Crystal; Symmetry; System; Theory; Remark; Result; experiment
In2PbF4; I4/mmm, no. 139; sheet, 4 layers thick; rVV10; -; surface ionization potential 5.0 eV; -
HfZr3O8; P1; Nb on Zr's site, site 1a at 0.53 1.0 0.5; HSE06 hybrid DFT; -; "zero-phonon energy for hole capture at a centre of charge 0 3.68 eV; lattice relaxation energy for hole capture by the 0 charge state 0.99 eV; average phonon energy for hole capture in charge state 0 76 meV; lower bound on the electron–phonon coupling strength (Huang–Rhys S) for hole capture at defect charge 0 13.1; classical barrier ΔE_b for non-radiative hole capture in the 0 charge state 1.82 eV; peak emission energy E_em for hole capture at charge 0 (if radiative) 2.69 eV"; -
Ge2Bi2S5; -; sheet; r2SCAN meta-GGA; -; ionization potential 5.9 eV; -
BaAlGeF; P4/nmm; holes; r2SCAN + SOC; The undoped crystal's own electrons and holes change the coefficient by 10 μV/K or more up to 10²⁰ per cm³ at 300 K, up to 10²¹ at 600 K and up to 10²¹ at 900 K, and the second set's often at heavier doping and lower temperature too. Those values hang on the overlap, and on giving electrons and holes the same relaxation time. r2SCAN can close a real gap. HSE06 gives these bands no gap; "thermoelectric power (TEP) at 900 K with doping of 1e+18 per cubic centimetre 34 μV/K; thermoelectric power (TEP) at 900 K with doping of 1e+19 per cubic centimetre 35 μV/K; thermoelectric power (TEP) at 900 K with doping of 1e+20 per cubic centimetre 41 μV/K; thermoelectric power (TEP) at 900 K with doping of 1e+21 per cubic centimetre 47 μV/K"; -
BiScTe3; R3m, no. 160; V_Te center, 3a position with (x, y, z) = (0, 0, 0.82); r2SCAN+rVV10 with HSE06 band edges; further charges may be stable; "E(+2/+1) - E_VBM 1.23 eV; E_CBM - E(+2/+1) 0.06 eV; E(+1/0) - E_VBM 1.27 eV; donor ionization energy (+1/0) 0.02 eV"; -
BaPd2S4; P21/m, no. 11; F_S center, atomic position 2e: 0.8, 0.25, 0.51; r2SCAN with HSE06 band edges; -; "number of unpaired electrons (q = +1) 0.00; number of unpaired electrons (q = 0) 1; number of unpaired electrons (q = -1) 0.00"; -
Tl2TiCl2F4; C2/m, no. 12; -; r2SCAN meta-GGA; -; "b-axis hole effective mass 0.64 mₑ; hole eff. mass (12° from c) 2.3 mₑ; m* of holes at 12° from the normal to (100) 12 mₑ"; -
GdBiO4; C2/c; (021) surface, ending in half a plane of O over O, half a plane of O and O, from the bulk band edges; HSE06 hybrid DFT; -; surface EA 5.2 eV; -
C19H17NaO19Zn3; P1, no. 1; -; r2SCAN+rVV10 shifted to the HSE06 gap; -; "refractive index at 589 nm in a direction 25° from the a axis 1.53; 589 nm refractive index along an indicatrix axis inclined at 27° to b 1.85; n(589 nm) at 5° from c 1.86"; -
Sc4Pd5In; P4/mmm, no. 123; -; r2SCAN meta-GGA; -; "shear modulus of elasticity 38.4 GPa; elastic modulus 104 GPa; Poisson's ratio 0.36; ρ 7.72 g/cm³; bulk modulus (K) 123 GPa; universal anisotropic index 0.33"; -
BaSr2CaSb2O; I4mm; -; r2SCAN+rVV10; -; "elastic modulus c11 86.7 GPa; elastic modulus c12 22.7 GPa; elastic modulus c13 23.2 GPa; elastic modulus c33 52.2 GPa; elastic modulus c44 21.3 GPa; elastic modulus c66 35.6 GPa"; -
rock-salt YN; -; biaxial ε_∥ = -1.6%, (110) plane; r2SCAN meta-GGA; -; volume 14 Å3/atom; unstrained YN (Fm-3m): volume 14.65 Å³/atom (diffraction)
TaW2; P63/mmc; -; EAM (force field); -; bulk modulus B 235 GPa; -
MgNi15Al4; P4/mmm, no. 123; -; r2SCAN meta-GGA; -; "μ_0M_s 0.26 T; spin polarisation at the Fermi level -59 %"; -
C3H7N3O4S; P21/c; -; r2SCAN+rVV10; -; "hole effective mass at 8° from the a axis 4.7 mₑ; m_h* (8° from c*) 7.9 mₑ"; -
MgMn5P3; Cmcm, no. 63; -; r2SCAN meta-GGA; -; "highest spin moment in any atom-centred sphere 3.40 μ_B; stabilization energy of the best altermagnetic state over the best competing magnetic state -79 meV per magnetic atom"; -